First-principles data

compound	symmetry	case	experimental value	functional	remark	result
ZrCuSn	Pnma, no. 62	-	-	r2SCAN	-	net magnetization 0.0 μB per atom
Sr2TiGeO6	Fm-3m, no. 225	-	-	HSE06	-	calculated band gap 4.4 eV
NiCl3	P-1	-	-	r²SCAN+U+rVV10	-	net magnetization 0.0 μB per atom
hexagonal triberyllium dinitride	-	-	Be3N2 (Ia-3): band gap = 3.8 eV (film, ellipsometry)	HSE06	-	calculated band gap 4.7 eV
Li3TaS4	I-42m, no. 121	-	-	r2SCAN	-	net magnetization 0.0 μB per atom
GaAl2P2Sb	Cm, no. 8	-	-	PBEsol	-	lowest ω_opt(Γ) (< 0 if imaginary) 71.89 1/cm
LiNO3 (lithium nitrate)	R-3c, no. 167	-	highest zone-centre phonon = 1385 cm⁻¹ (single crystal, polarized Raman spectroscopy)	PBEsol	without LO-TO splitting	highest phonon wavenumber at q = 0 (without LO–TO splitting) 1409 1/cm
YZnSn	P6_3/mmc, no. 194	-	-	r2SCAN	-	formation energy per atom -0.6 eV/atom
Bi2MgGeO6	R3, no. 146	element: O, temperature: 1200, vacancies: 2	-	PET-MAD corrected by r²SCAN, by classical dynamics	-	log₁₀ Dtr of O (or upper bound) at 1200 K for a vacancy fraction of 2% on its sublattice (classical MD, DFT-corrected potential) -5.94 cm²/s; log₁₀ of the 1200 K O ionic conductivity σ (O vacancy fraction 2%, may be an upper limit) -0.30 log₁₀ of S/cm; activation energy for O diffusion with 2% O vacancies from MD with a DFT-corrected potential 0.36 eV
PtCu3	Pmmm, no. 47	-	-	RPBE	-	atomic volume 13 Å3/atom
LuNi2IrB2	Cmmm, no. 65	-	-	r2SCAN	-	formation energy per atom -0.6 eV/atom
BiSeBr	Pnma	-	-	r²SCAN+D4	-	formation energy per atom -0.6 eV/atom